Simulation summary

When Nb$_2$HfScC$_4$ (space group R3m, no. 160) is calculated with r2SCAN meta-GGA, the L* is 72, the a* value is 1, the yellowness (b*) is 6 and the metric chroma C*$_{ab}$ is 6.

When RbNa2InBr6 (space group R3) is calculated with r2SCAN+rVV10, the calculated direct band gap is 3.35 eV.

When a Pb-for-Bi substitution (Pb$_\text{Bi}$) in strontium bismuth niobium oxide (space group Cmc2$_1$, no. 36) (in the growth limit that most favours this defect) is calculated with r2SCAN with HSE06 band edges (remark: further charges may be stable), the formation energy (charge -1, Fermi level at VBM) is 2.28 eV.

When the (10-14) SrHf(BO3)2 surface (space group R-3, No. 148) (top layer O, then O and SrHfB2O2, from the bulk band edges) is calculated with r2SCAN meta-GGA, the surface electron affinity (EA) is 1.1 eV.

We ran r2SCAN+rVV10 on Ba$_3$Te$_2$Br (space group C2/m, no. 12) and found that its average Ba Bader charge is 1.32 e, its average Te Bader charge is -1.51 e and its average Br Bader charge is -0.93 e.

When RbUTiO5 (space group C2/c) is calculated with r2SCAN+U shifted to the HSE06 gap, the direct absorption edge (α = 1 μm⁻¹) is 5.09 eV, the calculated absorption onset relative to the band gap is 1.27 eV, the direct absorption edge (α = 10 μm⁻¹) is 5.25 eV, the direct optical absorption coefficient α at λ = 589 nm is 0.00 per μm and the ideal solar cell efficiency for a 0.5 μm thick absorber with direct absorption only is 0.0 %.

We ran vdW-DF on Al$_3$CuAg$_2$ (space group P3m1, no. 156) and found that its density of states N(E) averaged over approximately E$_F$ ± 0.2 eV is 0.299 states/eV per atom.

When AuNb$_6$Ta$_5$ (space group Immm, no. 71) is calculated with r2SCAN meta-GGA, the real part of the dielectric constant at a wavelength of 633 nm is -8.2 and the optical dielectric constant (imaginary part, 633 nm) is 24.

We ran r2SCAN meta-GGA on aluminum orthotantalate (space group Pnc2, no. 30) and found that its volume is 10 Å^3/atom. Experiment gives AlTaO4 (C2/m) a volume of 11.73 Å³/atom (diffraction).

When Au$_3$Lu$_3$Sb$_4$ (space group I$\bar{4}$3d, no. 220) (T/K = 300) is calculated with r2SCAN meta-GGA, the 50% thermal conductivity accumulation frequency at 100 nm grain size is 30 cm-1 and the 90% thermal conductivity accumulation frequency at 100 nm grain size is 93 cm-1.

When AlRhSrSi$_2$ (space group I$\bar{4}$m2, no. 119) is calculated with r2SCAN meta-GGA, the Rh 4d orbital occupancy per atom is 8.5, the band center ε_4d − E$_F$ of occupied Rh states is -2.60 eV, the Al 3p orbital occupancy per atom is 2.2, the band center ε_3p − E$_F$ of occupied Al states is -4.24 eV, the Si 3p orbital occupancy per atom is 3.2 and the band center ε_3p − E$_F$ of occupied Si states is -3.21 eV.

We ran r2SCAN+rVV10 on KHC4O4F2 (space group Pbcm) and found that its electron mass parallel to the b-axis is 1.6 m_e, its m$_e$* along a is 2.0 m_e and its m$_e$*[001] is 2.0 m_e.

We ran r2SCAN+rVV10 on Bi(0001)/B-terminated VB$_2$(0001) and found that its work of separation is 1.00 J/m^2, its W$_{ad}$ (capped at 2γ_metal) is 0.62 J/m^2, its Young–Dupré contact angle is 0 degrees and its interlayer distance at the interface is 2.51 Å.

When In2H2I3Br (space group Fmm2) is calculated with rSCAN, the calculated lowest direct band-gap energy E$_{dir}$ is 1.395 eV.

When neutral antisite Sc on the Mn sublattice (Sc$_\text{Mn}$) in Rh$_6$MnSc (space group Pmmm, no. 47) (32-atom simulation cell, with respect to the elemental phases) is calculated with r2SCAN meta-GGA, the formation energy is -1.8 eV.

When a vacant O site (Va$_\text{O}$) in Ruddlesden-Popper dibarium stannate (reduced coordinates (0, 0, 0.16), position 4e) is calculated with r2SCAN with HSE06 band edges (remark: further charges may be stable), the zero-phonon transition energy for hole capture by the q = +1 defect is 2.57 eV, the relaxation energy for hole capture in charge state +1 is 0.93 eV, the mean phonon energy ħω for hole capture at q = +1 is 46 meV, the Huang–Rhys factor S (lower bound, hole capture, q = +1) is 20.1, the classical activation barrier to radiationless hole capture at a centre of charge +1 is 0.72 eV and the PL band maximum ħω_max for radiative capture of a VBM hole in charge state +1 is 1.64 eV.

When Ba3Zn2Al4 (space group C2/m) is calculated with r2SCAN meta-GGA, the calculated band gap E$_g$ is 0.0 eV.

When a vacant Ag site (Va$_\text{Ag}$) in AgTlTe (space group Pnma, no. 62) is calculated with HSE06 hybrid DFT, the (1-/0) charge transition level above the VBM is 0.00 eV and the (1-/0) charge transition level below the CBM is 1.08 eV.

When Rh$_3$Mg$_2$Sc (space group P4/mmm, no. 123) is calculated with r2SCAN meta-GGA, the G-modulus is 66 GPa and the Young modulus is 169 GPa.

We ran r2SCAN+rVV10 on In2ZrBr6 (space group P-3m1) and found that its lowest zone-center optical phonon frequency (negative if imaginary) is -29.90 cm-1.

We ran r2SCAN meta-GGA on Hf$_4$InN$_3$ (space group R3m, no. 160) and found that its G-modulus is 130 GPa and its Young modulus is 320 GPa.

When a random alloy of Ni0.5Zn0.5CO3 (space group R-3c) is calculated with r2SCAN+U, the mean abs. μ$_{spin}$ in Ni spheres is 1.73 μB.

We ran r2SCAN meta-GGA on PdNa$_2$P$_2$O$_7$ (space group C2/c, no. 15) (T/K = 300) and found that its κ$_L$ is 2.0 W/m·K, its isotopically pure κ$_{ph}$ is 2.0 W/m·K, its κ$_L$ at 100 nm grain size is 1.7 W/m·K, its lattice thermal diffusivity is 0.92 mm²/s, its constant-volume volumetric heat capacity ρc_v is 2.19 MJ/(m³ K) and its heat-capacity-weighted anharmonic linewidth-to-frequency ratio in percent is 3.0.

We ran r2SCAN meta-GGA on LaAuO3 (space group Pbcm) and found that its elastic stiffness constant C$_{11}$ is 149 GPa, its elastic stiffness constant C$_{12}$ is 75.1 GPa, its elastic stiffness constant C$_{13}$ is 84.4 GPa, its elastic stiffness constant C$_{22}$ is 161 GPa, its elastic stiffness constant C$_{23}$ is 89.3 GPa and its elastic stiffness constant C$_{33}$ is 280 GPa.

When AmCrSrO$_4$ (space group I4mm, no. 107) is calculated with r2SCAN+U shifted to the HSE06 gap, the refractive index n (λ → ∞) is 2.11, the high-frequency relative permittivity is 4.46, the index of refraction at 589 nm is 2.19, the static electronic birefringence is 0.084, the birefringence at 589 nm is 0.108 and the direct absorption edge (α = 1 μm⁻¹) is 2.74 eV.

When GaYBa$_2$O$_5$ (100) (space group P2$_1$/c, no. 14) is calculated with r2SCAN meta-GGA, the surface IP is 5.3 eV.

When ZnMnIn4Se8 (space group P-4) is calculated with r2SCAN+rVV10, the calculated direct band gap is 1.44 eV.

When Se vacancy in WSeS (space group P-3m1) is calculated with r2SCAN+rVV10 with HSE06 band edges, the (1-/0) charge transition level above the VBM is 1.05 eV and the (1-/0) charge transition level below the CBM is 0.34 eV.

We ran HSE06 hybrid DFT on RuLiCs$_2$H$_6$ (space group P$\bar{3}$m1, no. 164) and found that its calculated band gap E$_g$ is 2.4 eV.

When a neutral O vacancy in SrZnO2 (space group Pnma) (O-rich) is calculated with r2SCAN meta-GGA, the formation energy is 4.8 eV.

We ran DFT (PBEsol) on Pt$_3$Ni$_4$ (space group Immm, no. 71) and found that its EPC constant λ for minority-spin electrons is 0.38 and its transport EPC parameter in the minority spin channel is 0.44.

We ran r2SCAN+rVV10 on amorphous Ge50Ga16S34 (remark: a learned potential made the glass; its conductivities tend to be high) and found that its minimum thermal conductivity at room temperature (Cahill-Pohl model) is 0.61 W/m·K, its high-T Cahill-Watson-Pohl minimum thermal conductivity is 0.64 W/m·K, its longitudinal speed of sound is 4.27 km s⁻¹ and its transverse sound velocity v$_t$ is 2.49 km s⁻¹.